First-principles data

r²SCAN predicts that TiFePt2 (space group I4/mmm) has a shear elastic modulus of 107 GPa and an elastic modulus of 277 GPa.
r²SCAN gives tetragonal Zr-V-Ga compound Zr4VGa3 (space group I4/mcm, #140) a shear elastic modulus of 60.3 GPa, an elastic modulus of 154 GPa, a Poisson's ratio of 0.27, a crystal density of 6.85 g/cc, a bulk modulus of elasticity of 112 GPa and a universal anisotropy of 0.52.
r2SCAN+U predicts that clinopyroxene CaCoGe2O6 has a shear elastic modulus of 51.2 GPa, an elastic modulus of 133 GPa, a Poisson's ratio of 0.30, a crystal density of 4.72 g/cc, a bulk modulus of elasticity of 105 GPa and a universal anisotropy of 0.41.
r²SCAN gives cubic Gd2O3 a shear elastic modulus of 58.7 GPa, an elastic modulus of 155 GPa, a Poisson's ratio of 0.32, a crystal density of 7.64 g/cc, a bulk modulus of elasticity of 141 GPa and a universal anisotropy of 0.12. Experiment gives it a shear modulus of 55 GPa (cubic, 293 K), a Young's modulus of 124 GPa (cubic), a Poisson's ratio of 0.276 (cubic, 293 K), a density of 7.407 g/cm³ (291 K, pycnometry) and a bulk modulus of 134 GPa (C-type cubic, B0' fixed at 4).
r²SCAN gives rhombohedral Rb3TlCu2Ti3Se8 (space group R-3m, #166) a shear elastic modulus of 27 GPa and an elastic modulus of 69 GPa.
r2SCAN+rVV10 gives Hg8Cd3AuTe8S4 (space group Cm) a shear elastic modulus of 10 GPa and an elastic modulus of 28 GPa.
r²SCAN predicts that hexagonal Mg-Co-Ga compound Mg2CoGa (space group P63/mmc, #194) has a shear elastic modulus of 40.6 GPa, an elastic modulus of 102 GPa, a Poisson's ratio of 0.26, a crystal density of 4.41 g/cc, a bulk modulus of elasticity of 66.9 GPa and a universal anisotropy of 0.34.
r²SCAN predicts that LaAgIn (space group Imm2) has a shear elastic modulus of 26.7 GPa, an elastic modulus of 69.7 GPa, a Poisson's ratio of 0.31, a crystal density of 7.57 g/cc, a bulk modulus of elasticity of 59.0 GPa and a universal anisotropy of 0.47.
r²SCAN gives Heusler Co2TaGa a shear elastic modulus of 106 GPa, an elastic modulus of 275 GPa, a Poisson's ratio of 0.29, a crystal density of 11.8 g/cc, a bulk modulus of elasticity of 219 GPa and a universal anisotropy of 0.67.
r²SCAN gives orthorhombic Mn2ZnN (manganese zinc nitride) (space group Cmcm, #63) a shear elastic modulus of 86.8 GPa, an elastic modulus of 203 GPa, a Poisson's ratio of 0.17, a crystal density of 6.67 g/cc, a bulk modulus of elasticity of 101 GPa and a universal anisotropy of 0.02.
r2SCAN+rVV10 predicts that monoclinic Ag2HgSnSeS3 (space group Cm, #8) has a shear elastic modulus of 12.3 GPa, an elastic modulus of 34.2 GPa, a Poisson's ratio of 0.39, a crystal density of 5.90 g/cc, a bulk modulus of elasticity of 50.1 GPa and a universal anisotropy of 1.3.
r2SCAN+rVV10 gives Ca2LaHfAs4 (space group P2/m) a shear elastic modulus of 33.8 GPa, an elastic modulus of 86.7 GPa, a Poisson's ratio of 0.28, a crystal density of 5.73 g/cc, a bulk modulus of elasticity of 67.0 GPa and a universal anisotropy of 1.3.
r²SCAN predicts that LaMgAl4 (space group P6/mmm) has a shear elastic modulus of 40.2 GPa, an elastic modulus of 100 GPa, a Poisson's ratio of 0.25, a crystal density of 3.52 g/cc, a bulk modulus of elasticity of 66.5 GPa and a universal anisotropy of 0.41.
r2SCAN+U gives CoTiTa2O8 (space group Immm) a shear elastic modulus of 97 GPa and an elastic modulus of 254 GPa.
r2SCAN+U gives monoclinic Mg5MnO6 (magnesium manganese oxide) (space group C2/m, #12) a shear elastic modulus of 119 GPa, an elastic modulus of 288 GPa, a Poisson's ratio of 0.21, a crystal density of 3.92 g/cc, a bulk modulus of elasticity of 165 GPa and a universal anisotropy of 0.18.
r²SCAN predicts that orthorhombic Ba-Zn-In compound Ba2Zn3In5 (space group Ibam, #72) has a shear elastic modulus of 27.4 GPa, an elastic modulus of 68.5 GPa, a Poisson's ratio of 0.25, a crystal density of 6.56 g/cc, a bulk modulus of elasticity of 45.3 GPa and a universal anisotropy of 0.26.
r²SCAN gives YbCuPb (space group P63/mmc) a shear elastic modulus of 31.7 GPa, an elastic modulus of 80.5 GPa, a Poisson's ratio of 0.27, a crystal density of 10.9 g/cc, a bulk modulus of elasticity of 53.8 GPa and a universal anisotropy of 0.42.
r²SCAN predicts that YRhSi3 (space group I4mm) has a shear elastic modulus of 60.1 GPa, an elastic modulus of 156 GPa, a Poisson's ratio of 0.30, a crystal density of 5.44 g/cc, a bulk modulus of elasticity of 130 GPa and a universal anisotropy of 0.06.
r²SCAN predicts that Mg3Zr2Ga3 (space group Pmmm) has a shear elastic modulus of 61.0 GPa, an elastic modulus of 147 GPa, a Poisson's ratio of 0.21, a crystal density of 5.18 g/cc, a bulk modulus of elasticity of 83.1 GPa and a universal anisotropy of 0.19.
r²SCAN predicts that monoclinic Ca2Ir2Si (calcium iridium silicide) (space group C2/c, #15) has a shear elastic modulus of 44 GPa and an elastic modulus of 115 GPa.
r2SCAN+U predicts that monoclinic Sr2FeAl3O8 (strontium iron aluminum oxide) (space group P21, #4) has a shear elastic modulus of 43 GPa and an elastic modulus of 108 GPa.
r²SCAN predicts that orthorhombic Au-Sn compound AuSn (space group Pnma, #62) has a shear elastic modulus of 20.7 GPa, an elastic modulus of 57.1 GPa, a Poisson's ratio of 0.38, a crystal density of 11.9 g/cc, a bulk modulus of elasticity of 75.1 GPa and a universal anisotropy of 1.3. In experiments on AuSn (hexagonal, P63/mmc), the Poisson's ratio is 0.3 (resonance). In experiments on AuSn (δ, NiAs type, P63/mmc), the density is 11.74 g/cm³. In experiments on AuSn (δ, P63/mmc), the Young's modulus is 71 GPa (polycrystal, resonance).
r²SCAN predicts that cubic OsTe2 (osmium telluride) (space group Pa-3, #205) has a shear elastic modulus of 98 GPa and an elastic modulus of 239 GPa.
r²SCAN predicts that antiperovskite Y3TlC (space group Pm-3m) has a shear elastic modulus of 70.6 GPa, an elastic modulus of 165 GPa, a Poisson's ratio of 0.17, a crystal density of 6.78 g/cc, a bulk modulus of elasticity of 83.2 GPa and a universal anisotropy of 0.02.